Laboratory data

## Np2N3 (Ia-3, 80 atoms per cell, 298 K, diffraction)
Experimental results
cell volume: 1208 Å³, or 15.10 Å³ per atom

## Fe3N (P6322, 8 atoms per cell, diffraction)
Experimental results
cell volume: 82.31 Å³, or 10.29 Å³ per atom

## BaFeF5 (I4, Z = 16, diffraction)
Experimental results
cell volume: 1694 Å³, or 15.12 Å³ per atom

## Au2Pb (cubic Laves phase, Fd-3m, Z = 8, 300 K, x-ray diffraction)
Experimental results
cell volume: 495.7 Å³, or 20.65 Å³ per atom

## UBi2 (tetragonal, P4/nmm, 6 atoms per cell)
Experimental results
cell volume: 176 Å³, or 29.33 Å³ per atom

## K3YbV2O8 (P-3m1, Z = 1, 293 K, diffraction)
Experimental results
cell volume: 224 Å³, or 16.00 Å³ per atom

## Ho3Mn3Ga2Si (P-62m, 9 atoms per cell, diffraction)
Experimental results
cell volume: 177 Å³, or 19.67 Å³ per atom

## LiMn2O4 (spinel, Fd-3m, 56 atoms per cell, 298 K)
Experimental results
cell volume: 560.7 Å³, or 10.01 Å³ per atom